Calculated properties

RbKMg2Sb2 (space group P4mm) / r2SCAN+rVV10 / theoretical lowest direct bandgap: 1.64 eV / theoretical energy gap including spin-orbit interaction: 1.40 eV
triclinic Lu3TaV7SiO24 (space group P1) / HSE06 / theoretical lowest direct bandgap: 2.42 eV / crystal density: 5.93 g/cm^3 / ΔE vs. competing phases: 82 meV per atom
rhombohedral Li3Mg5GeBi3 (space group R3m) / HSE06 / theoretical lowest direct bandgap: 1.12 eV / theoretical energy gap including spin-orbit interaction: 0.44 eV / theoretical direct band gap with SOC: 0.56 eV
monoclinic Cu2GeS3 (space group Cc) / HSE06 / theoretical lowest direct bandgap: 1.35 eV / crystal density: 4.39 g/cm^3 / ΔE vs. competing phases: -27 meV per atom [expt.: band gap 1.59 eV (exciton photoluminescence), density 4.36 g/cm³]
triclinic Ba6Co5O15 (space group P1) / r2SCAN+U / theoretical lowest direct bandgap: 1.36 eV
orthorhombic As4Se3S3 (space group Pmc21) / HSE06+D3 / theoretical lowest direct bandgap: 1.32 eV / theoretical energy gap including spin-orbit interaction: 1.21 eV / crystal density: 4.92 g/cm^3 / ΔE vs. competing phases: 47 meV per atom [expt.: As4Se3S3 (amorphous): optical gap 2.0 eV, density 3.92 g/cm³]
monoclinic Ga3PTe3 (space group Pc) / HSE06 / theoretical lowest direct bandgap: 0.58 eV
orthorhombic CsH2F (space group Pmmn) / HSE06 / theoretical lowest direct bandgap: 6.66 eV / theoretical energy gap including spin-orbit interaction: 6.63 eV
triclinic SrPbGeO5 (space group P-1) / HSE06 / theoretical lowest direct bandgap: 3.10 eV
orthorhombic BaSrMnSe3 (space group Pnma) / HSE06 / theoretical lowest direct bandgap: 2.55 eV
chalcopyrite ZnSiP2 (space group I-42d) / GW (G₀W₀@r2SCAN) / theoretical lowest direct bandgap: 2.19 eV / QP weight at the VBM: 0.77 / Z(CBM): 0.80 / theoretical energy gap including spin-orbit interaction: 2.19 eV / theoretical direct band gap with SOC: 2.19 eV [expt.: smallest direct gap 3.03 eV (80 K, thermoreflection), band gap 2.1 eV (chalcopyrite)]
orthorhombic CsRb2SrCl5 (space group Immm) / r2SCAN+rVV10 / theoretical lowest direct bandgap: 5.07 eV
tetragonal Fr2Ga3 (space group I4/mmm) / HSE06 / theoretical lowest direct bandgap: 0.36 eV / theoretical energy gap including spin-orbit interaction: 0.19 eV / theoretical direct band gap with SOC: 0.35 eV
LiSiS (space group R-3m) / HSE06 / theoretical lowest direct bandgap: 1.69 eV
orthorhombic Ba2VS4 (space group Pnma) / HSE06 / theoretical lowest direct bandgap: 1.38 eV
monoclinic Na3BiMg2O6 (space group C2/m) / GW (G₀W₀@r2SCAN) / theoretical lowest direct bandgap: 4.65 eV / QP weight at the VBM: 0.75 / Z(CBM): 0.81 / theoretical energy gap including spin-orbit interaction: 4.54 eV / theoretical direct band gap with SOC: 4.66 eV
orthorhombic Sr2PaO4 (space group Pbam) / HSE06 / theoretical lowest direct bandgap: 1.16 eV
monoclinic Ca2AlTaO6 (space group C2/m) / HSE06 / theoretical lowest direct bandgap: 5.64 eV / theoretical energy gap including spin-orbit interaction: 5.48 eV / theoretical direct band gap with SOC: 5.61 eV
BiScIn2O6 (space group R3) / HSE06 / theoretical lowest direct bandgap: 3.96 eV / theoretical energy gap including spin-orbit interaction: 3.53 eV / theoretical direct band gap with SOC: 3.58 eV
tetragonal Rb2VBr2Cl4 (space group I4/mmm) / r2SCAN+U+rVV10 / theoretical lowest direct bandgap: 0.86 eV
orthorhombic BiSF (space group Pnma) / r2SCAN+rVV10 / theoretical lowest direct bandgap: 2.36 eV / theoretical energy gap including spin-orbit interaction: 1.74 eV
monoclinic SiH2Cl6 (space group C2/c) / HSE06 / theoretical lowest direct bandgap: 7.06 eV / theoretical energy gap including spin-orbit interaction: 7.01 eV
monoclinic CeFe2F8 (space group Cm) / HSE06 / theoretical lowest direct bandgap: 1.66 eV
triclinic KTlS4 (space group P1) / HSE06 / theoretical lowest direct bandgap: 1.18 eV / theoretical energy gap including spin-orbit interaction: 1.03 eV / theoretical direct band gap with SOC: 1.03 eV
monoclinic KUBr5 (space group C2/c) / HSE06 / theoretical lowest direct bandgap: 3.25 eV
hexagonal Ca3AlN3 (space group P63/m) / HSE06 / theoretical lowest direct bandgap: 1.78 eV
TlPrMo2O8 (space group Pbcn) / HSE06 (remark: 4f levels left out) / theoretical lowest direct bandgap: 4.52 eV / theoretical energy gap including spin-orbit interaction: 4.34 eV / theoretical direct band gap with SOC: 4.50 eV
orthorhombic Cs4Zn2PbSn (space group Amm2) / HSE06 / theoretical lowest direct bandgap: 0.90 eV / theoretical energy gap including spin-orbit interaction: 0.91 eV / theoretical direct band gap with SOC: 0.91 eV
NaAg2F3 (space group Pmmn) / HSE06 / theoretical lowest direct bandgap: 2.54 eV / theoretical energy gap including spin-orbit interaction: 2.11 eV
Ca2B2O5 (space group P21/c) / HSE06 / theoretical lowest direct bandgap: 6.39 eV
orthorhombic SrVO3 (space group Cmcm) / HSE06 / theoretical lowest direct bandgap: 3.61 eV
orthorhombic Cu2InF6 (space group Pnnm) / HSE06 / theoretical lowest direct bandgap: 0.55 eV